Computed values

1. Cl4I2K2Te in C2/m: r²SCAN+rVV10 static dielectric constant κ 8.9
2. K7NaS4 in P-43m: DFT-PBEsol static dielectric constant κ 7.1
3. CuLuTe2 in P2/m: r²SCAN+rVV10 static dielectric constant κ 17.8
4. NbO6TiY in P2_12_12_1: DFT (r2SCAN) static dielectric constant κ 51.2; vs lab value: NbO6TiY (euxenite, Pbcn): static permittivity 19 (ceramic, at microwave frequency)
5. corundum-type indium oxide: DFT-PBE (remark: doubtful) static dielectric constant κ 13.7
6. C4N4RuSr3 in Cm: r²SCAN+rVV10 static dielectric constant κ 15.1
7. wurtzite lithium fluoride in P6_3mc: DFT (LDA) static dielectric constant κ 4.2; vs lab value: LiF (Fm-3m): static permittivity 8.9
8. GaTeI in Pnnm: r²SCAN+rVV10 static dielectric constant κ 9.7
9. LuNaO2 in R-3m: DFT (r2SCAN) static dielectric constant κ 13.4
10. Ge2Hg2O5 in C2/m: hybrid DFT (HSE06) static dielectric constant κ 11.6
11. Li2B4O7 (lithium tetraborate) in I4_1cd: r²SCAN+rVV10 static dielectric constant κ 7.2; vs lab value: static permittivity 9.5 (single crystal, (110) cut, <001> propagation SAW substrate)
12. Cs2SnP2 in Ibam: r²SCAN+rVV10 static dielectric constant κ 10.1
13. wurtzite AlP in P63mc: DFT-PBE static dielectric constant κ 10.5; vs lab value: AlP (F-43m): static permittivity 9.83
14. cristobalite-type BPO4 in I-4, -1% uniaxial strain along [110]: DFT-PBE static dielectric constant κ 4.9
15. F2KLi in I-42d: DFT (r2SCAN) static dielectric constant κ 6.9
16. 3C-silicon carbide in F-43m, pressure: 10 GPa: DFT-PBE static dielectric constant κ 10.1; vs lab value: SiC (3C, F-43m) at ambient pressure: static permittivity 9.7 (300 K)